DFT results

When holes in monoclinic SnGaF₄ (space group C2/m) is calculated with HSE06 + spin-orbit coupling, the Seebeck coefficient α for a doping density of 1e+18/cm³ at 900 K is 806 μV/K, the Seebeck coefficient α for a doping density of 1e+19/cm³ at 900 K is 608 μV/K, the Seebeck coefficient α for a doping density of 1e+20/cm³ at 900 K is 409 μV/K and the Seebeck coefficient α for a doping density of 1e+21/cm³ at 900 K is 210 μV/K.
We ran DFT-HSE06 on Mo substituting for Bi in Ca2BiO4 (space group I41/amd) (1 in 4) and found that its substitution energy E_sub is -6.0 eV.
We ran r²SCAN+rVV10 on layered MnLi₂O₃ (space group C2/m) and found that its atomic volume is 8 Å^3/atom. As measured, it has a volume of 8.24 Å³/atom (diffraction).
When trigonal Sn₂Hf₄CN (space group P3̄m1) is calculated with DFT-r2SCAN, the R at λ = 450 nm is 51 %, the R at λ = 550 nm is 48 %, the R at λ = 633 nm is 49 % and the R at λ = 650 nm is 50 %.
When Cd32AsTe31 (space group P-43m) (no spin) is calculated with r²SCAN+rVV10, the atomic volume is 34 Å^3/atom.
We ran evGW0 from r²SCAN on monoclinic AlBe₂LiS₄ (space group P2₁/c) and found that its minimum vertical QP gap in eigenvalue-only self-consistent GW with fixed W (evGW0) is 5.89 eV.
We ran PET-OMAD-S (machine-learned potential) on hexagonal Cd₂Sc (space group P6/mmm) and found that its wavenumber of the lowest-lying optical phonon at the Brillouin zone centre (negative if imaginary) is 62.56 cm^-1.
We ran DFT-r2SCAN on tetragonal ZnRh₉Nb₂ (space group P4/mmm) and found that its EFG Vzz (Nb) is -0.42 ×10²¹ V/m², its ηQ(Nb) is 0.00, its absolute value of the nuclear quadrupole coupling constant of niobium is 3.25 MHz, its highest Nb NQR frequency is 0.542 MHz, its EFG Vzz (Zn) is 1.23 ×10²¹ V/m² and its ηQ(Zn) is 0.00.
When orthorhombic CuPtCa₂ (space group Amm2) is calculated with DFT-r2SCAN, the unscreened Drude ħω_p is 4.19 eV, the minimum unscreened ħω_p over polarizations is 3.19 eV, the lowest plasmon energy is 6.92 eV, the −ε1/ε2 at 633 nm is 0.14, the solar absorptance at zero transmittance is 46 % and the luminous transmittance T_lum for a 10 nm thin film is 34 %.
When monoclinic chromium gallium carbide (space group C2/m) is calculated with DFT-r2SCAN, the atomic volume is 12 Å^3/atom.
When monoclinic PuGdBr₆ (space group C2) is calculated with r²SCAN+rVV10, the size of the spin moment per gadolinium atom with spin-orbit interaction included is 6.93 μB, the size of the spin moment per plutonium atom with spin-orbit interaction included is 4.63 μB and the total spin mag. moment incl. SO coupling is 2.11 μB per formula unit.
We ran DFT-r2SCAN on Hf3Pd4Ge2Si2 (space group Immm) and found that its formation energy from the elements is -0.8 eV atom⁻¹.
We ran DFT-r2SCAN on CaMgZnF6 (space group P-31c) and found that its r.m.s. amplitude of thermal vibration of F along the c-axis at T = 298 K is 0.115 Å and its root mean square atomic displacement (F, ⊥ c, 298 K) is 0.106 Å.
When tetragonal Mn₇GeN₂ (space group P4/mmm) is calculated with DFT-r2SCAN, the Im ε_inter at ħω = 3 eV is 12 and the Im ε_inter at ħω = 5 eV is 8.3.
When orthorhombic MoO₂Cl₂·H₂O (space group Pmn2₁) is calculated with r²SCAN+rVV10 and r²SCAN, the 44 component of the elastic stiffness tensor in Voigt notation is 9.9 GPa, the 55 component of the elastic stiffness tensor in Voigt notation is 13.9 GPa and the 66 component of the elastic stiffness tensor in Voigt notation is 16.3 GPa.
When monoclinic Bi₂Lu₃SbO₆ (space group C2/m) is calculated with DFT-r2SCAN, the formation energy from the elements is -2.5 eV atom⁻¹.
We ran HSEsol on tetragonal Zn₁₂HgMg₃Te₁₆ (space group I4̄m2) and found that its net spin moment is 0.0 μB per atom.
We ran DFT-r2SCAN on tetragonal GaIn₄Y₅ (space group P4/mmm) and found that its EFG Vzz (Ga) is 0.68 ×10²¹ V/m², its ηQ(Ga) is 0.00, its absolute value of the nuclear quadrupole coupling constant of gallium is 2.81 MHz and its highest Ga NQR frequency is 1.40 MHz.
When the (103) surface of tetragonal Ni₂YbGe₂ (space group I4/mmm) (outermost layer Ni, subsurface Ge) is calculated with DFT-r2SCAN, the surface energy σ is 1.2 J/m^2.
When orthorhombic Au₂VNb₃ (space group Amm2) is calculated with PET-OMat-S (machine-learned potential), the K0 is 167 GPa.
When triclinic C₁₇H₁₅IO₂S (space group P1̄) is calculated with DFT-HSE06, the calculated smallest direct gap is 3.60 eV, the calculated energy gap including spin-orbit interaction is 3.48 eV and the calculated minimum direct band gap with spin-orbit coupling is 3.59 eV.
We ran DFT-r2SCAN on tetragonal ZnPd₂Zr₂ (space group P4/mbm) and found that its Im ε_inter at ħω = 3 eV is 15 and its Im ε_inter at ħω = 5 eV is 8.7.
When the (131) surface of orthorhombic NiScSi₃ (space group Cmmm) (outermost layer NiSi₃, subsurface 2 Sc) is calculated with DFT-r2SCAN, the average surface stress (fxx + fyy)/2 (positive in tension) is 0.3 N/m.
We ran DFT-r2SCAN on orthorhombic SnSc₂As (space group Cmcm) and found that its mean atoms-in-molecules (AIM) charge on Sc is 1.56 e, its mean atoms-in-molecules (AIM) charge on Sn is -1.33 e and its mean atoms-in-molecules (AIM) charge on As is -1.78 e.